Computed values

compound & space group & case & method & result & measured \\
\hline
Mg2Sc6O & Fm-3m & -3.6% biaxial strain in the (001) plane & r2SCAN & average DOS within approximately ±0.2 eV of the Fermi level 1.040 states/eV per atom; strain energy per atom 19.83 meV/atom; average of the two in-plane principal stresses (tension taken as positive) -4.463 GPa & - \\
L12 CrPt₃ & - & ε_biax = +0.75% in the (110) plane & MS2 & average DOS within approximately ±0.2 eV of the Fermi level 0.991 states/eV per atom; Fermi velocity averaged over the Fermi surface 3.099 10⁵ m/s; spin polarization near the Fermi level 45.10 %; largest local spin magnetic moment μ_spin 2.800 Bohr magnetons; strain energy per atom 1.083 meV/atom; average of the two in-plane principal stresses (tension taken as positive) 2.288 GPa & unstrained CrPt3 (Pm-3m): ordered moment 2.88 μB (for Cr, polarized neutron diffraction) \\